alpha-AgSbS2 in C2/c, #15, input structure in space group C2/c by PET-OMat-S (machine-learned potential) → volume per atom 24.5 Å^3/atom; vs expt.: volume 23.17 Å³/atom (diffraction)
rhombohedral Ag6InBr12 in R-3, #148 by r2SCAN+rVV10 → volume per atom 27.5 Å^3/atom
rhombohedral Ca3Al2O6 in R-3, #148 by HSE06 → volume per atom 13.8 Å^3/atom; vs expt.: Ca3Al2O6 (Pm-3m): volume 13.43 Å³/atom (diffraction)
orthorhombic FeSiO3 in Pbca, #61 by LAK → volume per atom 11.2 Å^3/atom; vs expt.: volume 10.94 Å³/atom (297 K, diffraction)